We ran DFT-HSE06 on In2O3 (indium sesquioxide) (space group P6_3/mmc) (under an applied pressure of 4 GPa) (remark: without LO-TO splitting) and found that its highest optical phonon frequency at Γ is 640 1/cm. Experiment gives In2O3 (Ia-3) a highest zone-centre phonon of 636 cm⁻¹ (at 10 K, by Raman spectroscopy, on a single crystal).

We ran DFT (LDA) on ScAgCuSi (space group F-43m) (remark: without LO-TO splitting) and found that its highest optical phonon frequency at Γ is 255 1/cm.

We ran DFT-r2SCAN on CdMgZnSSe2 (space group Cc) (uniaxial strain ε = -0.75% along [010]) (remark: without LO-TO splitting) and found that its highest optical phonon frequency at Γ is 343 1/cm.

When CoNb3S6 (space group P6_322) is calculated with DFT-r2SCAN (remark: without LO-TO splitting), the highest optical phonon frequency at Γ is 417 1/cm.